DFT results

formula  symmetry  theory  remark  result  lab value
orthorhombic Au(O₂)F  No. 20  r2SCAN+rVV10  -  linear pressure coefficient of Eg -56.9 meV/GPa; computed derivative of the band gap with respect to ln V 2.18 eV; computed direct-gap volume deformation potential aV 0.92 eV; bulk modulus B 38.3 GPa  -
Ag3Mn(PO4)2  P-1  r2SCAN+U  -  linear pressure coefficient of Eg 7.9 meV/GPa; computed derivative of the band gap with respect to ln V -0.73 eV; computed direct-gap volume deformation potential aV -0.70 eV; normalized volume derivative of the magnetic moment, (V/M)(dM/dV) 0.16; bulk modulus B 92.6 GPa  -
Sr2NiRhO6  I4/m  r2SCAN+U  -  linear pressure coefficient of Eg -9.9 meV/GPa; computed derivative of the band gap with respect to ln V 1.47 eV; computed direct-gap volume deformation potential aV 1.51 eV; normalized volume derivative of the magnetic moment, (V/M)(dM/dV) 0.23; bulk modulus B 148 GPa  -
C10H11NO4  P-1  r2SCAN+rVV10  -  linear pressure coefficient of Eg -132 meV/GPa; computed derivative of the band gap with respect to ln V 1.71 eV; computed direct-gap volume deformation potential aV 1.31 eV; bulk modulus B 12.9 GPa  -
BaCdV2O7  Pnma  r2SCAN meta-GGA  -  linear pressure coefficient of Eg -6.5 meV/GPa; computed derivative of the band gap with respect to ln V 0.37 eV; computed direct-gap volume deformation potential aV 0.51 eV; bulk modulus B 57.0 GPa  -
tetragonal Cu₂MnHfS₄  No. 121  r2SCAN meta-GGA  -  linear pressure coefficient of Eg -12.8 meV/GPa; computed derivative of the band gap with respect to ln V 0.95 eV; computed direct-gap volume deformation potential aV 0.88 eV; normalized volume derivative of the magnetic moment, (V/M)(dM/dV) 0.11; bulk modulus B 74.8 GPa  -
alpha-ruthenium tetraphosphide  -  r2SCAN meta-GGA  -  linear pressure coefficient of Eg -3.4 meV/GPa; computed derivative of the band gap with respect to ln V 0.54 eV; computed direct-gap volume deformation potential aV 0.16 eV; bulk modulus B 157 GPa  -
rhombohedral Ta₂Ru₃Sn₂  No. 160  r2SCAN meta-GGA  -  linear pressure coefficient of Eg -2.3 meV/GPa; computed derivative of the band gap with respect to ln V 0.49 eV; computed direct-gap volume deformation potential aV -1.50 eV; bulk modulus B 215 GPa  -
CaCoN  P42/mmc  r2SCAN meta-GGA  -  linear pressure coefficient of Eg -30.8 meV/GPa; computed derivative of the band gap with respect to ln V 3.22 eV; computed direct-gap volume deformation potential aV 3.22 eV; normalized volume derivative of the magnetic moment, (V/M)(dM/dV) 0.65; bulk modulus B 105 GPa  -
monoclinic LiLa₂IrO₆  No. 14  r2SCAN meta-GGA  -  linear pressure coefficient of Eg -14.2 meV/GPa; computed derivative of the band gap with respect to ln V 1.44 eV; computed direct-gap volume deformation potential aV 0.79 eV; normalized volume derivative of the magnetic moment, (V/M)(dM/dV) 0.23; bulk modulus B 102 GPa  -
orthorhombic SrMoO₃ (strontium molybdenum trioxide)  No. 72  r2SCAN+U  -  linear pressure coefficient of Eg -8.4 meV/GPa; computed derivative of the band gap with respect to ln V 1.47 eV; normalized volume derivative of the magnetic moment, (V/M)(dM/dV) 0.45; bulk modulus B 176 GPa  -
triclinic V(SO₄)₂ (vanadium disulfate)  No. 1  r2SCAN+U  -  linear pressure coefficient of Eg 42.1 meV/GPa; computed derivative of the band gap with respect to ln V -1.57 eV; normalized volume derivative of the magnetic moment, (V/M)(dM/dV) 0.41; bulk modulus B 37.2 GPa  -
C22H42Cl4N4Pd  C2/m  r2SCAN+rVV10  -  linear pressure coefficient of Eg 46.8 meV/GPa; computed derivative of the band gap with respect to ln V -0.62 eV; computed direct-gap volume deformation potential aV -0.60 eV; bulk modulus B 13.1 GPa  -
monoclinic CaFe₃F₉  No. 11  r2SCAN+U  -  linear pressure coefficient of Eg -8.4 meV/GPa; computed derivative of the band gap with respect to ln V 0.59 eV; computed direct-gap volume deformation potential aV 0.54 eV; normalized volume derivative of the magnetic moment, (V/M)(dM/dV) 0.02; bulk modulus B 70.1 GPa  -
Au7P10I  P-62m  r2SCAN meta-GGA  -  linear pressure coefficient of Eg -34.9 meV/GPa; computed derivative of the band gap with respect to ln V 2.98 eV; computed direct-gap volume deformation potential aV 2.67 eV; bulk modulus B 85.3 GPa  -
S  C2  r2SCAN+rVV10  -  linear pressure coefficient of Eg -145 meV/GPa; computed derivative of the band gap with respect to ln V 1.65 eV; computed direct-gap volume deformation potential aV 1.22 eV; bulk modulus B 11.4 GPa  S (orthorhombic, Fddd): pressure slope of the gap = -74 meV/GPa (298 K, indirect gap, up to 25 GPa, optical absorption), bulk modulus = 7.7 GPa
orthorhombic La₂YCuS₅  No. 62  r2SCAN meta-GGA  -  linear pressure coefficient of Eg -16.5 meV/GPa; computed derivative of the band gap with respect to ln V 1.33 eV; computed direct-gap volume deformation potential aV 1.33 eV; bulk modulus B 80.7 GPa  -
ScInSe2  R-3m  r2SCAN+rVV10  -  linear pressure coefficient of Eg -114 meV/GPa; computed derivative of the band gap with respect to ln V 5.46 eV; computed direct-gap volume deformation potential aV 3.45 eV; bulk modulus B 47.9 GPa  -
fluorite-type lead difluoride  -  r2SCAN meta-GGA  -  linear pressure coefficient of Eg -4.8 meV/GPa; computed derivative of the band gap with respect to ln V 0.37 eV; computed direct-gap volume deformation potential aV 0.25 eV; bulk modulus B 77.3 GPa  bulk modulus = 63 GPa (at 296 K, from adiabatic elastic data)
trigonal Mg₄Sb₂O₉  No. 165  r2SCAN meta-GGA  -  linear pressure coefficient of Eg 41.6 meV/GPa; computed derivative of the band gap with respect to ln V -6.49 eV; computed direct-gap volume deformation potential aV -6.51 eV; bulk modulus B 156 GPa  -
tetragonal Ba₃NiON₂  No. 123  r2SCAN meta-GGA  -  linear pressure coefficient of Eg -21.2 meV/GPa; computed derivative of the band gap with respect to ln V 1.42 eV; computed direct-gap volume deformation potential aV 1.34 eV; normalized volume derivative of the magnetic moment, (V/M)(dM/dV) 0.27; bulk modulus B 67.1 GPa  -
Tl2Mn(SeO4)2·6H2O  P21/c  r2SCAN+U  -  linear pressure coefficient of Eg -70.4 meV/GPa; computed derivative of the band gap with respect to ln V 1.66 eV; computed direct-gap volume deformation potential aV 1.66 eV; normalized volume derivative of the magnetic moment, (V/M)(dM/dV) 0.00; bulk modulus B 23.6 GPa  -
rhombohedral YMoF₆  No. 148  r2SCAN+U  -  linear pressure coefficient of Eg 385 meV/GPa; computed derivative of the band gap with respect to ln V -1.45 eV; computed direct-gap volume deformation potential aV -0.34 eV; normalized volume derivative of the magnetic moment, (V/M)(dM/dV) -0.01; bulk modulus B 3.8 GPa  -
cubic Tm₃Au₃Sb₄  No. 220  r2SCAN meta-GGA  4f levels left out  linear pressure coefficient of Eg -3.8 meV/GPa; computed derivative of the band gap with respect to ln V 0.35 eV; computed direct-gap volume deformation potential aV -1.16 eV; bulk modulus B 90.4 GPa  -
rhombohedral Sr₇CaPd₂O₁₂  No. 155  r2SCAN meta-GGA  -  linear pressure coefficient of Eg 5.2 meV/GPa; computed derivative of the band gap with respect to ln V -0.56 eV; computed direct-gap volume deformation potential aV -0.56 eV; bulk modulus B 107 GPa  -
Tl₃AsS₄ fangite  -  r2SCAN+rVV10  -  linear pressure coefficient of Eg -187 meV/GPa; computed derivative of the band gap with respect to ln V 4.26 eV; computed direct-gap volume deformation potential aV 4.10 eV; bulk modulus B 22.8 GPa  -
trigonal BaMoAsO₆  No. 149  r2SCAN+U  -  linear pressure coefficient of Eg 3.6 meV/GPa; computed derivative of the band gap with respect to ln V -0.33 eV; computed direct-gap volume deformation potential aV -0.71 eV; normalized volume derivative of the magnetic moment, (V/M)(dM/dV) 0.12; bulk modulus B 91.3 GPa  -
C3H9N3O3  P-1  r2SCAN+rVV10  -  linear pressure coefficient of Eg 21.5 meV/GPa; computed derivative of the band gap with respect to ln V -0.29 eV; computed direct-gap volume deformation potential aV -0.34 eV; bulk modulus B 13.6 GPa  -
InSn2Br5  I4/mcm  r2SCAN+rVV10  -  linear pressure coefficient of Eg -152 meV/GPa; computed derivative of the band gap with respect to ln V 2.76 eV; computed direct-gap volume deformation potential aV 2.99 eV; bulk modulus B 18.2 GPa  -
monoclinic NaAs  No. 14  r2SCAN meta-GGA  -  linear pressure coefficient of Eg 49.6 meV/GPa; computed derivative of the band gap with respect to ln V -1.41 eV; computed direct-gap volume deformation potential aV -1.63 eV; bulk modulus B 28.4 GPa  -
monoclinic Rb₅SbO₅  No. 5  r2SCAN meta-GGA  -  linear pressure coefficient of Eg 196 meV/GPa; computed derivative of the band gap with respect to ln V -5.60 eV; computed direct-gap volume deformation potential aV -5.55 eV; bulk modulus B 28.5 GPa  -
orthorhombic BaLaAuO₃  No. 63  r2SCAN meta-GGA  -  linear pressure coefficient of Eg 31.9 meV/GPa; computed derivative of the band gap with respect to ln V -1.61 eV; computed direct-gap volume deformation potential aV -1.00 eV; bulk modulus B 50.5 GPa  -